DFT results

compound & symmetry & system & observed & theory & result \\
\hline
RhCuZn$_4$ & C2/m & - & - & BEEF-vdW & density of states within about 0.2 eV of the Fermi level 0.357 states/eV per atom \\
Mn$_4$N & Pm$\bar{3}$m & - & ordered moment 3.85 μB (ε, for Mn, 77 K, corner site Mn I (0,0,0), neutron diffraction) & LDA & density of states within about 0.2 eV of the Fermi level 0.922 states/eV per atom; spin polarisation near the Fermi level 54.87 %; largest spin moment on one atom 2.619 μB \\
IrCo$_2$Ni & P$\bar{6}$m2 & (11$\bar{2}$0) slab, 3.9-Å-thick slab & - & r2SCAN+rVV10 & density of states within about 0.2 eV of the Fermi level 0.773 states/eV per atom; spin polarisation near the Fermi level -56.30 %; largest spin moment on one atom 2.223 μB \\
Mg$_4$CuGa & I422 & +1.5% (100) biaxial strain & - & HSE03 & density of states within about 0.2 eV of the Fermi level 0.327 states/eV per atom; mean in-plane stress, positive in tension 0.554 GPa \\
Hf$_2$Ti$_2$CN$_3$ & Pmm2 & - & - & WC & density of states within about 0.2 eV of the Fermi level 0.359 states/eV per atom \\
SnHf$_2$S$_5$Te & P3m1 & - & - & HSE06+D3(BJ) & density of states within about 0.2 eV of the Fermi level 0.140 states/eV per atom \\
Pt$_2$PdGa & Fmmm & - & - & HSE & density of states within about 0.2 eV of the Fermi level 0.436 states/eV per atom \\
Mn$_3$ZnC & Pm$\bar{3}$m & - & ordered moment 1.3 μB (powder, for Mn, 295 K, neutron diffraction) & r2SCAN+SOC & density of states within about 0.2 eV of the Fermi level 0.374 states/eV per atom; largest spin moment on one atom 3.402 μB; largest orbital moment on one atom, in size 0.002 μB \\